Reported measurements

Task: give the experimental result for C6H5O5NS (P-1, Z = 2, 293 K, diffraction).
Answer: cell volume V 377 Å³

Q: What cell volume V has been measured for HfGe2Rh (Pbam, Z = 12, diffraction)?
A: 785 Å³.

Q: What cell volume V has been measured for Mn2As (P4/nmm, Z = 2)?
A: 89 Å³.

Task: give the experimental result for LaMgTl (P-62m, Z = 3, diffraction).
Answer: cell volume V 253 Å³

Q: What cell volume V has been measured for UGa2 (AlB2 type, P6/mmm, Z = 1, 298 K, X-ray diffraction)?
A: 62 Å³.

Task: give the experimental result for BiBr3 (P21/c, Z = 4, diffraction).
Answer: cell volume V 528 Å³

Q: What cell volume V has been measured for Mn4Si7 (P-4c2, 44 atoms per cell, diffraction)?
A: 533 Å³.

Q: What cell volume V has been measured for K2NaAlH6 (cubic elpasolite, Fm-3m, 40 atoms per cell, powder, synchrotron XRD)?
A: 536 Å³.

Q: What cell volume V has been measured for OsAl2 (MoSi2 type, I4/mmm, Z = 2)?
A: 83 Å³.

Task: give the experimental result for C5H5O2N5 (P-1, 68 atoms per cell, 295 K, diffraction).
Answer: cell volume V 711 Å³

Q: What cell volume V has been measured for W (bcc (A2), Im-3m, 2 atoms per cell)?
A: 31 Å³.

Q: What cell volume V has been measured for HgI2 (red tetragonal, P42/nmc, Z = 2)?
A: 238 Å³.

Q: What cell volume V has been measured for Sr2HoRuO6 (P21/c, Z = 2, diffraction)?
A: 272 Å³.

Q: What cell volume V has been measured for Ni2MnGa (L2_1, Fm-3m, 16 atoms per cell, single crystal, X-ray diffraction)?
A: 196 Å³.

Q: What cell volume V has been measured for NaNiAsO4 (R-3, hexagonal axes, 42 atoms per cell)?
A: 563 Å³.

Task: give the experimental result for Li2CaHfF8 (I-4, Z = 2, diffraction).
Answer: cell volume V 274 Å³

Q: What cell volume V has been measured for Sr (hcp, P63/mmc, 2 atoms per cell, 573 K)?
A: 114 Å³.

Q: What cell volume V has been measured for Sr3P4 (Fdd2, Z = 8, diffraction)?
A: 1450 Å³.

Q: What cell volume V has been measured for PdO (P42/mmc, Z = 2)?
A: 49 Å³.

Q: What cell volume V has been measured for TiC (face-centred cubic, Fm-3m, Z = 4)?
A: 81 Å³.

Q: What cell volume V has been measured for H4C4N2O3 (P212121, Z = 4, 168 K, diffraction)?
A: 519 Å³.

Q: What cell volume V has been measured for MnPb2O4 (P-421c, 56 atoms per cell, diffraction)?
A: 839 Å³.

Task: give the experimental result for InBO3 (calcite type, R-3c, hexagonal axes, Z = 6).
Answer: cell volume V 311 Å³

Task: give the experimental result for GdPt3 (Pm-3m, Z = 1, diffraction).
Answer: cell volume V 68 Å³